First-principles data

LaAuIn in Pnma; r2SCAN meta-GGA; volume: 26 Å^3/atom; vs lab value: LaAuIn (P-62m): volume 24.79 Å³/atom (diffraction)
ZnAl2Se4 in I-4; r2SCANh; volume: 24 Å^3/atom; vs lab value: volume 23.58 Å³/atom (diffraction)
Ra2LuNbO6 in #225; DD-r2SCANH with spin-orbit coupling; theoretical E_gap: 5.2 eV
V3PtO in #221; r2SCAN meta-GGA; enthalpy of formation: -1.2 eV atom⁻¹
NbMo2 in #164; r2SCAN meta-GGA; Debye temperature derived from elastic moduli: 417.6 K
RbYS2 in R-3m, -3% biaxial strain in the (0001) plane; PET-OMat-S (machine-learned potential); strain energy: 15.17 meV per atom; mean biaxial stress (tension positive): -3.050 GPa
Mn2Pd4ZnGa in #65; DFT (PBE); magnetization M: 0.0 μ_B/atom
Ti2CuGa in I4/mmm, on the lattice of Ti2CuAl; DFT-LDA; theoretical E_gap: 0.0 eV
A15 Mo3Ge in Pm-3n; PET-OMAD-S (machine-learned potential); compression modulus: 234 GPa
TiCrP in #189; r2SCAN meta-GGA; largest site-resolved magnetic moment: 0.46 Bohr magnetons; μ_0M_s: 0.09 T; absolute DOS spin polarization at E_F: 59 %; magnetic energy difference ΔE = E_other − E_FM (lowest-energy other order): 5 meV per magnetic atom
ε-TiH2 in I4/mmm, +2.25% shear strain between [001] and [110]; r2SCAN meta-GGA; D(E) averaged from about 0.2 eV below to about 0.2 eV above E_F: 0.317 states/eV per atom; average Fermi velocity: 2.805 10⁵ m/s; directionally averaged bare plasma frequency: 3.232 eV; orientation-averaged ρλ product: 16.43 10⁻¹⁶ Ω m²; strain energy: 0.195 meV per atom; shearing stress (τ): 0.412 GPa
Sr2RuRh4B4 in #69; DFT (PBEsol); volumetric mass density: 7.89 g/cm^3; density of states at the Fermi level: 0.41 per eV per atom
NbMoS4 in #8, 2D sheet, 1 ML; PBE+D3(BJ); energy of cleavage: 0.6 J/m2
La2Ni2I in #65; r2SCAN meta-GGA; volumetric mass density: 6.70 g/cm^3; formation energy ΔE_cp relative to the most competing phases: 140 meV per atom; E_coh per atom: 4.32 eV atom⁻¹; density of states at the Fermi level: 0.66 per eV per atom
Zn3CdTe4 in P-43m; DFT (PBEsol); volume: 29 Å^3/atom
MnTlAs in #129; r2SCAN meta-GGA; largest site-resolved magnetic moment: 3.89 Bohr magnetons; μ_0M_s: 0.00 T; absolute DOS spin polarization at E_F: 0.0 %; magnetic energy difference ΔE = E_other − E_FM (lowest-energy other order): -362 meV per magnetic atom